Simulation summary

With hybrid DFT (HSE06), we obtain for orthorhombic strontium tin selenide (SrSn₂Se₃) (Immm) a high-frequency dielectric constant ε_∞ of 14.2, a refractive index of 3.77, a birefringence of 0.979, a reflectance R (hν < E_g) of 0.337 and an electronic part of the polarisability (α_el) of 33.0 Å³ per formula unit.
With DFT (r2SCAN), we obtain for α-lithium oxide a high-frequency dielectric constant ε_∞ of 2.74, a frequency of the lowest-lying optical mode of 453 cm⁻¹, a highest zone-centre vibrational frequency including the LO shift of 728 cm⁻¹ and an inverse effective dielectric constant (1/ε_∞ − 1/ε_0) of 0.224. In the lab, it shows an electronic permittivity of 2.68 (infrared reflectivity).